Simulation summary

r2SCAN+rVV10 gives ordered CdTe0.75Se0.25 (R3m, no. 160) a constant-volume heat capacity at 50 K of 25.6 J/(mol K), a constant-volume heat capacity at 100 K of 40.0 J/(mol K), a constant-volume heat capacity at 200 K of 47.0 J/(mol K), a constant-volume heat capacity at 298 K of 48.6 J/(mol K), a constant-volume heat capacity at 600 K of 49.6 J/(mol K) and a constant-volume heat capacity at 1000 K of 49.8 J/(mol K).

PBEsol+DMFT predicts that Sn2Pd2Ba (P-1, no. 2) has a Sommerfeld parameter γ of 5.980 mJ/(mol K²).

r2SCAN meta-GGA gives Sn4Ir (P3121, no. 152) a phonon contribution to the entropy (T = 50 K) of 29.0 J/(mol K), a phonon contribution to the entropy (T = 100 K) of 83.0 J/(mol K), a phonon contribution to the entropy (T = 200 K) of 158.5 J/(mol K), a phonon contribution to the entropy (T = 298 K) of 206.5 J/(mol K), a phonon contribution to the entropy (T = 600 K) of 292.0 J/(mol K) and a phonon contribution to the entropy (T = 1000 K) of 355.5 J/(mol K).

r2SCAN meta-GGA gives Zn3Mo3C (Fd-3m, no. 227) a distance to the convex hull of 0.0 meV per atom, a cohesive energy per atom of 4.25 eV per atom, a DOS(EF) of 0.12 per eV per atom, a Sommerfeld parameter γ from the bare DOS at EF of 1.96 mJ/(mol K²) and a D_calc of 9.10 g/cm3.

r2SCAN, harmonic predicts that Pd2AsTe (P21/c, no. 14) has a phonon entropy at 298 K calculated with r2SCAN of 170.0 J/(mol K), a max. phonon frequency at q = 0 (r2SCAN, without NAC) of 195 cm-1, a phonon ω_min (r2SCAN, negative if imaginary, else 0) of 0 cm-1, a lowest zone-center optical phonon frequency from r2SCAN (imaginary modes shown as negative) of 44 cm-1, a centre of gravity of the r²SCAN vibrational density of states of 115 cm-1 and a r2SCAN zero-point vibrational energy of 21.5 meV per atom.

r2SCAN meta-GGA gives NbW5 (Cmmm) a distance to the convex hull of 9 meV per atom, a cohesive energy per atom of 7.75 eV per atom, a DOS(EF) of 0.35 per eV per atom, a Sommerfeld parameter γ from the bare DOS at EF of 4.92 mJ/(mol K²), a D_calc of 17.31 g/cm3 and a ΔEf with SOC of -0.035 eV per atom.

r2SCAN+rVV10 predicts that glassy niobium tungsten lanthanum silicon oxide (Nb0.37W0.36La0.2Si0.07O2.445) (remark: a learned potential made the glass) has a S_vib at T = 300 K of 2.57 k_B per atom and a zero-point energy (ZPE) of 72.6 meV per atom.

a learned potential, quasi-harmonic to first order, at constant pressure, without any electrons' part, on a structure that the potential relaxed and DFT didn't predicts that Ca4Ga6O13 (I-43m) has a Cp at 300 K (MLIP) of 432 J/(mol K).

PBEsol+DMFT predicts that Ti2Ta2CoAl7 (Imm2) (-1% biaxial strain in the (001) plane) has a Sommerfeld parameter γ of 19.88 mJ/(mol K²).

r2SCAN meta-GGA predicts that IrPdAl4 (C2/m) has a distance to the convex hull of 103 meV per atom, a cohesive energy per atom of 4.97 eV per atom, a DOS(EF) of 0.19 per eV per atom, a Sommerfeld parameter γ from the bare DOS at EF of 2.70 mJ/(mol K²), a D_calc of 7.85 g/cm3 and a ΔEf with SOC of -0.697 eV per atom.

r2SCAN meta-GGA gives cubic SrF2 an isotropically averaged linear thermal expansion coefficient (TEC) at 300 K of 16.32 ppm/°C, a heat-capacity-weighted average of the mode Grüneisen parameters at 300 K of 1.601, a heat capacity at 300 K under constant pressure of 69.24 J/(mol K) and a S(298.15 K) of 80.19 J/(mol K). As measured, it has a linear thermal expansion coefficient of 18 10⁻⁶/K (fluorite, 300 K), a Grüneisen parameter of 1.62 (298 K, from thermal expansion, thermal and elastic data), a heat capacity of 69.99 J/(mol K) (298.15 K, evaluated compilation) and a standard entropy of 82.13 J/(mol K) (298 K).

r2SCAN+U predicts that FeAlO5P (P21/c, no. 14) has a constant-volume heat capacity at 50 K of 17.6 J/(mol K), a constant-volume heat capacity at 100 K of 50.4 J/(mol K), a constant-volume heat capacity at 200 K of 98.4 J/(mol K), a constant-volume heat capacity at 298 K of 129.6 J/(mol K), a constant-volume heat capacity at 600 K of 172.0 J/(mol K) and a constant-volume heat capacity at 1000 K of 188.8 J/(mol K).

PBEsol+DMFT predicts that Sr2RhCoSi2 (P-4m2) has a Sommerfeld parameter γ of 7.482 mJ/(mol K²).

r2SCAN, harmonic predicts that FeZr3N (Cmcm, no. 63) has a phonon entropy at 298 K calculated with r2SCAN of 137.5 J/(mol K), a max. phonon frequency at q = 0 (r2SCAN, without NAC) of 494 cm-1, a phonon ω_min (r2SCAN, negative if imaginary, else 0) of 0 cm-1, a lowest zone-center optical phonon frequency from r2SCAN (imaginary modes shown as negative) of 114 cm-1, a centre of gravity of the r²SCAN vibrational density of states of 225 cm-1 and a r2SCAN zero-point vibrational energy of 41.9 meV per atom.

r2SCAN meta-GGA predicts that AlRhSrSi2 (I-4m2, no. 119) has a distance to the convex hull of 63 meV per atom, a cohesive energy per atom of 4.69 eV per atom, a DOS(EF) of 0.27 per eV per atom, a Sommerfeld parameter γ from the bare DOS at EF of 3.15 mJ/(mol K²) and a D_calc of 5.02 g/cm3.

r2SCAN meta-GGA predicts that RuMg2Si2 (C2/m, no. 12) has a distance to the convex hull of 30 meV per atom, a cohesive energy per atom of 4.18 eV per atom, a DOS(EF) of 0.36 per eV per atom, a Sommerfeld parameter γ from the bare DOS at EF of 4.25 mJ/(mol K²) and a D_calc of 4.07 g/cm3.